Simulation summary

formula; symmetry; method; result; measured
Mg8IrPt2; C2/m; DFT (r2SCAN); "reflectance at a wavelength of 450 nm 56 %; reflectance at a wavelength of 550 nm 61 %; reflectance at a wavelength of 633 nm 68 %; reflectance at a wavelength of 650 nm 69 %"; -
Cs2Nd2PaSe6; No. 12; r2SCAN+rVV10; "net moment of the non-4f electrons 1 μB per formula unit; magnetization μ₀M without 4f moments 0.029 T"; -
scheelite-type CaMoO4; -; DFT (PBEsol); calculated energy band gap 3.35 eV; band gap 3.87 eV (powder, optical band gap)
tetragonal Sr2TiO4(001)/hexagonal BeO(10-10) heterointerface; -; r2SCAN+rVV10 with HSE06 band edges; "valence-band edge of the film above that of the substrate 1.52 eV; conduction-band edge of the film above that of the substrate -4.54 eV"; -